{"compound": "SbCuS2", "space_group": "P3m1", "method": "DFT (r2SCAN)", "direction-averaged hole mass mh (harmonic mean) [m_e]": 0.630}
{"compound": "β-zirconium nitride chloride", "system": "under an applied pressure of 3 GPa", "method": "PBE+D3(BJ)", "remark": "without LO-TO splitting", "highest Γ-point phonon frequency [cm^-1]": 612, "measured": "ZrNCl (R-3m) at ambient pressure: highest zone-centre phonon = 605 cm⁻¹ (Raman scattering)"}
{"compound": "wurtzite zinc(II) selenide", "method": "DFT (r2SCAN)", "energy relative to zinc blende [meV atom⁻¹]": 4.29}
{"compound": "B3 aluminum arsenide", "method": "PET-MAD-S 1.6 (machine-learned potential)", "orientation-averaged phonon thermal conductivity at 300 K [W m⁻¹ K⁻¹]": 90.17, "average lattice thermal conductivity of the isotopically pure crystal at 300 K [W m⁻¹ K⁻¹]": 90.17, "measured": "thermal conductivity = 84 W/(m K) (bulk, approximate value)"}
{"compound": "Ga2AlN3", "space_group": "P3m1, No. 156", "method": "PET-OMAD-S (machine-learned potential)", "remark": "without LO-TO splitting", "highest Γ-point phonon frequency [cm^-1]": 736}
{"compound": "BaPtIn2", "space_group": "Cmcm, No. 63", "system": "wavelength: 633, thickness: 10", "method": "DFT (PBE)", "CIELAB a*": -1, "CIELAB yellow-blue coordinate b*": 3, "C* (CIE L*C*h)": 3, "flat-surface absorptance averaged over the solar spectrum [%]": 41, "visible light transmittance of a 10 nm thick film [%]": 26, "width of the photon-energy interval showing hyperbolic behaviour [eV]": 0.00}
{"compound": "ordered Sc0.5Ga0.5N", "space_group": "R-3m, No. 166", "method": "DFT (PBEsol)", "bulk modulus [GPa]": 219}
{"compound": "ZnGeN2 (zinc germanium nitride)", "space_group": "R-3m, No. 166", "method": "DFT (PBEsol)", "lowest zone-centre optic mode frequency (negative when imaginary) [cm^-1]": 92.68}
{"compound": "Cs2HgSnO4", "space_group": "I-4, No. 82", "method": "hybrid DFT (HSE06)", "calculated bandgap energy [eV]": 2.49}
{"compound": "DyH2 (dysprosium dihydride)", "space_group": "Fm-3m, No. 225", "method": "DFT (r2SCAN)", "formation energy [eV/atom]": -0.80, "measured": "formation enthalpy = -52.7 kcal/mol, or -0.762 eV/atom (from dissociation pressures)"}
{"compound": "Ir2TaGa", "space_group": "P63/mmc", "method": "DFT (PBE)", "calculated bandgap energy [eV]": 0.00}
{"compound": "C15 HfNi2", "method": "TPSS", "average DOS within approximately ±0.2 eV of the Fermi level [states/eV per atom]": 0.632}